When BaCaRu2O6 [Pmn2_1] (at a pressure of 5 GPa) is calculated with PBEsol+DMFT, the linear specific heat coefficient γ is 62.59 mJ/(mol K²).

When ScTiIr [P-62m] is calculated with PBEsol+DMFT, the linear specific heat coefficient γ is 10.617 mJ/(mol K²).

We ran PBEsol+DMFT on NiCu8 [I4/mmm] and found that its linear specific heat coefficient γ is 7.983 mJ/(mol K²).

When KPaTe2 [R-3m] is calculated with r2SCAN+rVV10, the energy above the ground-state hull is 17 meV atom⁻¹, the atomization energy per atom is 4.34 eV/atom, the N(EF) is 0.39 per eV per atom, the bare electronic specific heat coefficient γ is 3.72 mJ/(mol K²), the crystallographic density Dx is 6.19 g/cm3 and the formation energy with SOC is -1.135 eV/atom.

We ran DFT-r2SCAN on amorphous W58B27Ta15 (remark: a learned potential made the glass) and found that its N(EF) is 0.45 per eV per atom and its γ_band is 1.3 ×10⁻⁴ k_B/K per atom.

When OsSb2 [Pnnm] is calculated with DFT-r2SCAN, the isochoric molar heat capacity at 50 K is 21.3 J/(mol K), the isochoric molar heat capacity at 100 K is 49.8 J/(mol K), the isochoric molar heat capacity at 200 K is 66.9 J/(mol K), the isochoric molar heat capacity at 298 K is 71.1 J/(mol K), the isochoric molar heat capacity at 600 K is 73.8 J/(mol K) and the isochoric molar heat capacity at 1000 K is 74.4 J/(mol K).

When the (100) face of CaNiSb2 [P4/nmm] (d_slab = 6.5 Å) is calculated with PBEsol+DMFT, the linear specific heat coefficient γ is 9.104 mJ/(mol K²).

We ran DFT-r2SCAN on V5Co8 [R-3m] and found that its energy above the ground-state hull is 120 meV atom⁻¹, its atomization energy per atom is 4.71 eV/atom, its N(EF) is 0.75 per eV per atom, its bare electronic specific heat coefficient γ is 23.1 mJ/(mol K²) and its crystallographic density Dx is 7.79 g/cm3.

We ran PET-OMAD-S (machine-learned potential) on lithium antimonide (Li3Sb) [Immm] and found that its mean linear expansion coefficient α at 300 K is 36.14 ×10⁻⁶ K⁻¹, its Gruneisen gamma at 300 K is 1.660, its Cp (300 K) is 92.60 J/(mol K) and its S at 298.15 K is 110.64 J/(mol K).

We ran DFT-r2SCAN on ScRuCu2 [P4/mmm] and found that its energy above the ground-state hull is 89 meV atom⁻¹, its atomization energy per atom is 4.72 eV/atom, its N(EF) is 0.51 per eV per atom, its bare electronic specific heat coefficient γ is 4.84 mJ/(mol K²) and its crystallographic density Dx is 8.11 g/cm3.

When La2Rh3IrGe4 [P-4m2] is calculated with DFT-r2SCAN, the energy above the ground-state hull is 19 meV atom⁻¹, the atomization energy per atom is 5.61 eV/atom, the N(EF) is 0.58 per eV per atom, the bare electronic specific heat coefficient γ is 13.7 mJ/(mol K²), the crystallographic density Dx is 9.54 g/cm3 and the formation energy with SOC is -0.920 eV/atom.

When LaIr2In5 [Immm] is calculated with DFT-r2SCAN, the energy above the ground-state hull is 42 meV atom⁻¹, the atomization energy per atom is 4.23 eV/atom, the N(EF) is 0.45 per eV per atom, the bare electronic specific heat coefficient γ is 8.56 mJ/(mol K²), the crystallographic density Dx is 10.07 g/cm3 and the formation energy with SOC is -0.452 eV/atom.

When the (11-20) face of CrMo2CN2 [P-6m2] (d_slab = 5.6 Å) is calculated with PBEsol+DMFT, the linear specific heat coefficient γ is 10.452 mJ/(mol K²).

When V3WMo3 [P2_1/m] is calculated with DFT-r2SCAN, the energy above the ground-state hull is 19 meV atom⁻¹, the atomization energy per atom is 5.66 eV/atom, the N(EF) is 0.57 per eV per atom, the bare electronic specific heat coefficient γ is 9.38 mJ/(mol K²), the crystallographic density Dx is 10.16 g/cm3 and the formation energy with SOC is -0.101 eV/atom.

We ran DFT-r2SCAN on Y4RhCu3 [Pmm2] and found that its energy above the ground-state hull is 3 meV atom⁻¹, its atomization energy per atom is 4.61 eV/atom, its N(EF) is 0.61 per eV per atom, its bare electronic specific heat coefficient γ is 11.60 mJ/(mol K²) and its crystallographic density Dx is 6.28 g/cm3.

We ran DFT-PBEsol on LiCu2P2 [I4/mmm] and found that its lowest Γ-point phonon frequency excluding acoustic modes (imaginary reported as negative) is 91.77 cm-1, its mean linear expansion coefficient α at 300 K is 16.36 ×10⁻⁶ K⁻¹, its Gruneisen gamma at 300 K is 1.821, its Cp (300 K) is 116.50 J/(mol K) and its S at 298.15 K is 149.55 J/(mol K).

When BiPt3O8 [P63mc] is calculated with DFT-r2SCAN, the energy above the ground-state hull is 83 meV atom⁻¹, the atomization energy per atom is 4.20 eV/atom, the N(EF) is 0.19 per eV per atom, the bare electronic specific heat coefficient γ is 5.4 mJ/(mol K²), the crystallographic density Dx is 9.43 g/cm3 and the formation energy with SOC is -0.683 eV/atom.

When amorphous Sn74In15Zn11 oxide is calculated with r2SCAN+rVV10 (remark: a learned potential made the glass), the vibrational contribution to the entropy at 300 K is 2.44 k_B per atom and the zero-point energy is 66.8 meV atom⁻¹.

We ran r2SCAN+rVV10 on Ge2Te2S [Cmc21] and found that its energy above the ground-state hull is 102 meV atom⁻¹, its atomization energy per atom is 3.30 eV/atom, its N(EF) is 0.38 per eV per atom, its bare electronic specific heat coefficient γ is 4.50 mJ/(mol K²), its crystallographic density Dx is 5.61 g/cm3 and its formation energy with SOC is -0.058 eV/atom.

When the (001) face of MoCo2 [Cmcm] (d_slab = 4.1 Å) is calculated with PBEsol+DMFT, the linear specific heat coefficient γ is 14.013 mJ/(mol K²).

When Na3PaPu2S6 [C2/m] is calculated with DFT-r2SCAN, the energy above the ground-state hull is 8 meV atom⁻¹, the atomization energy per atom is 4.70 eV/atom, the N(EF) is 0.59 per eV per atom, the bare electronic specific heat coefficient γ is 16.6 mJ/(mol K²), the crystallographic density Dx is 5.68 g/cm3 and the formation energy with SOC is -1.860 eV/atom.

In experiments on TbNbO4 (C2/c), the volume is 12.99 Å³/atom (296 K, diffraction). When TbNbO4 [C2/c] is calculated with first-order quasi-harmonic phonons in HSE06 (with r2SCAN's k-mesh correction), the mean linear thermal expansivity αV/3 at 300 K from HSE06 is 10.9 ×10⁻⁶ K⁻¹, the average Grüneisen parameter at 300 K (HSE06) is 1.81, the HSE06-calculated thermal pressure slope αV·KT at 300 K is 4.58 MPa/K, the HSE06-calculated bulk modulus in the Reuss approximation at T = 300 K is 126.4 GPa, the constant-pressure heat capacity Cp at 300 K (HSE06) is 115.8 J/(mol K) and the V(300 K) from first-order QHA with HSE06 is 12.53 A^3/atom.

When CeIr2Si2 (phase not stated) is measured, the Sommerfeld coefficient is 60 mJ/(mol K²). When CeIr2Si2 [I4/mmm] is calculated with DFT-r2SCAN, the energy above the ground-state hull is 0.0 meV atom⁻¹, the atomization energy per atom is 6.64 eV/atom, the N(EF) is 0.57 per eV per atom, the bare electronic specific heat coefficient γ is 6.65 mJ/(mol K²), the crystallographic density Dx is 11.34 g/cm3 and the formation energy with SOC is -1.115 eV/atom.

When La5Sn2Si [Pbam] is calculated with DFT-r2SCAN, the energy above the ground-state hull is 19 meV atom⁻¹, the atomization energy per atom is 4.64 eV/atom, the N(EF) is 0.54 per eV per atom, the bare electronic specific heat coefficient γ is 10.16 mJ/(mol K²), the crystallographic density Dx is 5.98 g/cm3 and the formation energy with SOC is -0.791 eV/atom.

When Sr2Ni4Sb3As [P-4m2] is calculated with DFT-r2SCAN, the energy above the ground-state hull is 32 meV atom⁻¹, the atomization energy per atom is 3.86 eV/atom, the N(EF) is 0.58 per eV per atom, the bare electronic specific heat coefficient γ is 13.6 mJ/(mol K²), the crystallographic density Dx is 7.11 g/cm3 and the formation energy with SOC is -0.592 eV/atom.

We ran DFT-r2SCAN on Lu5Ir4Si10 [P4/mbm] and found that its energy above the ground-state hull is 0.0 meV atom⁻¹, its atomization energy per atom is 6.01 eV/atom, its N(EF) is 0.34 per eV per atom, its bare electronic specific heat coefficient γ is 15.4 mJ/(mol K²), its crystallographic density Dx is 9.81 g/cm3 and its formation energy with SOC is -0.914 eV/atom.

We ran DFT-r2SCAN on ScHfRu2 [P4/mmm] and found that its energy above the ground-state hull is 0.0 meV atom⁻¹, its atomization energy per atom is 6.51 eV/atom, its N(EF) is 0.41 per eV per atom, its bare electronic specific heat coefficient γ is 3.84 mJ/(mol K²), its crystallographic density Dx is 10.67 g/cm3 and its formation energy with SOC is -0.766 eV/atom.

When Fe3Ir3Ga2 [Pmmm] is calculated with DFT-r2SCAN, the energy above the ground-state hull is 55 meV atom⁻¹, the atomization energy per atom is 5.41 eV/atom, the N(EF) is 0.40 per eV per atom, the bare electronic specific heat coefficient γ is 7.44 mJ/(mol K²), the crystallographic density Dx is 13.76 g/cm3 and the formation energy with SOC is -0.268 eV/atom.

We ran r2SCAN+rVV10 on silicon-carbon-oxygen glass (9 at.% Si, 84 at.% C and 7 at.% O, density 2.307 g/cm³) (remark: a learned potential made the glass) and found that its vibrational contribution to the entropy at 300 K is 0.879 k_B per atom and its zero-point energy is 147 meV atom⁻¹.

We ran PET-OMAD-S (machine-learned potential) on TiCuAl2 [P4/mmm] and found that its lowest Γ-point phonon frequency excluding acoustic modes (imaginary reported as negative) is 150.9 cm-1, its mean linear expansion coefficient α at 300 K is 14.05 ×10⁻⁶ K⁻¹, its Gruneisen gamma at 300 K is 1.850, its Cp (300 K) is 91.92 J/(mol K) and its S at 298.15 K is 106.36 J/(mol K).

In the lab, Tl3PO4 (P63) shows a heat capacity of 163.76 J/(mol K) (298 K). We ran DFT-r2SCAN on thallium(I) phosphate (Tl3PO4) [P6_3] and found that its isochoric molar heat capacity at 50 K is 75.2 J/(mol K), its isochoric molar heat capacity at 100 K is 106.4 J/(mol K), its isochoric molar heat capacity at 200 K is 136.8 J/(mol K), its isochoric molar heat capacity at 298 K is 155.2 J/(mol K), its isochoric molar heat capacity at 600 K is 182.4 J/(mol K) and its isochoric molar heat capacity at 1000 K is 192.8 J/(mol K).

When silver indium sulfide (AgInS2) [R-3m] is calculated with r2SCAN, quasi-harmonic to first order, at constant pressure, with the electrons' part, if any, the constant-pressure heat capacity Cp at 300 K computed with the r2SCAN functional is 98.8 J/(mol K).